Simulation summary

CuAu-ordered GaAlAs2 (space group P-4m2, tetragonal) (ε_biax = +2.4% in the (110) plane) was studied in HSE06, where its computed minimum direct energy gap equals 1.584 eV.
Within GW (G₀W₀@PBE), antifluorite Na2Se (space group Fm-3m) is found to have a computed minimum direct energy gap of 3.689 eV.
Within AM05, Rb2Sn2O3 (space group R-3m, rhombohedral) (ε_biax = +0.5% in the (0001) plane) is found to have a computed minimum direct energy gap of 1.308 eV.
Within PBE0, rhombohedral ScF3 (space group R-3c, rhombohedral) is found to have a computed minimum direct energy gap of 9.431 eV.
Within PBE0@PBE, W2MoS6 (space group P3m1) is found to have a computed minimum direct energy gap of 2.869 eV.
Within HSE06@PBE, NaCl-type KH is found to have a computed minimum direct energy gap of 4.485 eV.
Within GW (G₀W₀@PBE), ε-FeSi (under 8 GPa) (remark: doubtful) is found to have a computed minimum direct energy gap of 0.191 eV. As measured, FeSi (P213) at ambient pressure has a smallest direct gap of 0.08 eV (single crystal, 4.2 K, infrared reflectivity and THz spectroscopy).
ZnSiN2 (space group P3m1, trigonal) (ε_biax = +2% in the (0001) plane) was studied in mBJ, where its computed minimum direct energy gap equals 1.153 eV.
Be2C (space group Fm-3m, cubic) (ε_biax = -1.5% in the (001) plane) was studied in GW (G₀W₀@PBE), where its computed minimum direct energy gap equals 5.224 eV.
CaF2 (space group Fm-3m, cubic) (under 4 GPa) was studied in RPBE+D3, where its computed minimum direct energy gap equals 8.365 eV. As measured, CaF2 (Fm-3m) at ambient pressure has a smallest direct gap of 12.1 eV (far-UV reflectance).
Na2Te (space group Fm-3m) (at 4.5 GPa) was studied in HSE06@PBE, where its computed minimum direct energy gap equals 3.358 eV.
Within HSE06@PBE, Li3Bi (space group P63/mmc, hexagonal) (uniaxial [11-20] strain of +2.4%, laterally clamped) is found to have a computed minimum direct energy gap of 1.446 eV.
Within HSE03, Sn2GeSiO8 (space group Cmm2, orthorhombic) (ε_biax = +1.5% in the (010) plane) is found to have a computed minimum direct energy gap of 2.395 eV.
Within HSEsol, GeCl2 (space group P-3m1) is found to have a computed minimum direct energy gap of 3.445 eV.
Within GFN1-xTB (tight binding), CuCl (space group F-43m, cubic) (in the unit cell of CuBr) is found to have a computed minimum direct energy gap of 1.681 eV. When unstrained CuCl (F-43m) is measured, the band gap is 3.3 eV.
SiSn (space group P63mc, hexagonal) was studied in PBEsol (remark: doubtful: the gap is so narrow that the bands may be crossed or inverted), where its computed minimum direct energy gap equals 0.114 eV.